First-principles data

Within r2SCAN+U and HSE06, SrNi3(CO3)4 [R32] (remark: signs depend on the cell's orientation) is found to have an e11 of 0.48 C/m² and an e14 of -0.21 C/m².
barium lanthanum sulfide (Ba4LaS5) [I4/m] was studied in r2SCAN+rVV10, where its bare Drude plasma energy equals 2.53 eV, its smallest principal Drude plasma energy ħω_p equals 2.44 eV, its energy of the lowest plasmon mode equals 1.19 eV, its above-plasmon transparency window width equals 2.08 eV, its solar absorptivity of the opaque material equals 76 % and its T_vis of a 10 nm film equals 96 %.
Within r2SCAN meta-GGA, the Mn-Au compound MnAu2 [I4/mmm] is found to have a wavelength of the dip in reflectivity of 400 nm and a reflectivity at the dip of 34 %.
Within r2SCAN meta-GGA, RbLi6(BO3)2F [Pnma] is found to have a C11 of 126 GPa, a C12 of 20.1 GPa, a C13 of 44.3 GPa, a C22 of 81.7 GPa, a C23 of 27.1 GPa and a C33 of 127 GPa.
Interstitial F in parascandolaite (F3KMg) (under the most favorable growth conditions for the defect) was studied in r2SCAN with HSE06 band edges, where its E_form at the VBM (q = +1) equals 1.65 eV, its E_form at the VBM (q = 0) equals 2.61 eV and its E_form at the VBM (q = -1) equals 5.88 eV.
Within r2SCAN+D3(BJ), titanium platinum sulfide (TiPt2S6) [C2/m] is found to have a lowest Γ-point phonon frequency excluding acoustic modes (imaginary reported as negative) of -130.5 cm⁻¹.
the Cu-Ga compound Cu2Ga [Pnma] was studied in r2SCAN meta-GGA, where its N(EF) equals 0.24 per eV per atom.
Within PET-OMat-S (machine-learned potential), nickel hafnium nitride (NiHfN2) [I41/amd] (remark: not the ground state; without LO-TO splitting) is found to have a highest phonon wavenumber at q = 0 (without LO–TO splitting) of 530 cm⁻¹.
barium hafnium nitride (BaHfN2) [I-42d] was studied in r2SCAN meta-GGA, where its me* (∥ ab) equals 0.96 m₀ and its c-axis electron effective mass equals 5.9 m₀.
the sodium oxide (111)–nickel(111) interface was studied in r2SCAN+rVV10 (remark: this method failed a lab check: a work of adhesion's change between two substrates), where its separation work equals 0.62 J m-2, its interfacial work of adhesion (bounded above by 2γ of the metal) equals 0.62 J m-2 and its contact angle θ equals 138 °.
The (001) surface of double perovskite La2NiO6Ru (outermost layer La2O2, subsurface 2 O, from the bulk band edges) was studied in HSE06 hybrid DFT, where its surface electron affinity equals 1.60 eV.
Within r2SCAN with HSE06 band edges, a Sc dopant on a Mg site in magnesite (CMgO3) is found to have a zero-phonon line energy E_ZPL for capture of a hole by the defect with charge 0 of 5.65 eV, an E_rel (h⁺ capture at q = 0) of 0.87 eV, an average vibrational quantum for hole capture by a center of charge 0 of 100 meV, a lower bound on the Huang–Rhys factor S for hole capture in charge state 0 of 8.7, a classical barrier height Eb for nonradiative h⁺ capture at q = 0 of 6.58 eV and a peak emission energy Eem for hole capture at charge 0 (if radiative) of 4.78 eV.
Within r2SCAN meta-GGA, K2Re3S6 [C2/c] is found to have a potassium 3p occupation number per atom of 6.0, an occupied K 3p band center relative to the valence band maximum of -13.94 eV, a rhenium 5d occupation number per atom of 5.5, an occupied Re 5d band center relative to the valence band maximum of -3.40 eV, a sulfur 3p occupation number per atom of 4.6 and an occupied S 3p band center relative to the valence band maximum of -3.27 eV.
LiO6SbSr3 [R-3c] was studied in r2SCAN meta-GGA, where its C11 equals 184 GPa, its C12 equals 76.6 GPa, its C13 equals 46.1 GPa, its C33 equals 187 GPa, its C44 equals 45.1 GPa and its C14 equals -5.4 GPa.
Within r2SCAN+U, layered LiCoO2 [R-3m] (at 300 K) is found to have a median mean free path Λ of thermal energy carriers of 29 nm, a median velocity of the phonons responsible for heat conduction of 5.1 km/s and a median phonon lifetime (heat-carrying modes) of 5.4 ps.
Sr5Al9 [R-3m] was studied in r2SCAN meta-GGA (remark: metallic, and in good metals electrons carry most of the heat), where its Wiedemann–Franz electronic thermal conductivity at 300 K equals 18 W m⁻¹ K⁻¹, its bulk/shear modulus ratio equals 1.33, its speed of longitudinal sound waves equals 5.36 km/s, its shear wave velocity equals 3.28 km/s, its Debye-averaged speed of sound equals 3.62 km/s, its Debye temperature θD equals 368 K and its minimum lattice thermal conductivity κ_min equals 0.77 W m⁻¹ K⁻¹.
Within r2SCAN with HSE06 band edges, interstitial Li in Sr2P6O17 [P21] (in the growth that favours it most) (remark: further charges may be stable) is found to have a formation energy with the Fermi level at midgap of 1.31 eV.
rock-salt NZr [Fm-3m] was studied in r2SCAN meta-GGA (remark: without LO-TO splitting), where its highest phonon wavenumber at q = 0 (without LO–TO splitting) equals 487 cm⁻¹.
4H-Ag [P63/mmc] (-1% uniaxial strain along [11-20]) was studied in r2SCAN meta-GGA, where its a-axis lattice constant equals 2.898 Å, its c-axis length equals 9.582 Å, its ρ_calc equals 10.37 g/cm^3, its avg. NN distance rNN equals 2.862 Å, its min. Ag–1NN distance equals 2.862 Å and its maximum first-shell bond length around silver equals 2.919 Å. In experiments on unstrained Ag (P63/mmc), a = 2.886, c = 10 Å (diffraction). In experiments on unstrained Ag (phase not stated), the density is 10.5 g/cm³ (293 K, cubic).
Within r2SCAN meta-GGA, perovskite CsCaH3 [Pm-3m] is found to have a band center of the strongest IR absorption of 514 cm⁻¹, an intensity of the strongest IR band of 6511 km/mol, a total IR intensity of 9362 km/mol and a maximum polar LO phonon wavenumber of 1121 cm⁻¹.
Within G0W0 from r2SCAN, mercury beryllium fluoride (HgBe3F6) [R3m] (gap: G0W0) is found to have a calculated lowest direct QP bandgap (G0W0, before subtracting the exciton binding energy) of 6.86 eV.
Within HSE06 hybrid DFT, scandium chromium vanadium oxide (ScCr2VO6) [R3] is found to have a calculated band gap of 3.11 eV.
Within r2SCAN+rVV10, C6H4N2O7U [C2] is found to have a uranium 6d occupation number per atom of 1.7, an occupied U 6d band center relative to the valence band maximum of -3.46 eV, a uranium 5f occupation number per atom of 2.6, an occupied U 5f band center relative to the valence band maximum of -1.66 eV, a carbon 2p occupation number per atom of 2.4 and an occupied C 2p band center relative to the valence band maximum of -5.50 eV.
Within r2SCAN meta-GGA, BaCuFO4P [P212121] is found to have an electron effective mass m* of 21.00 m₀.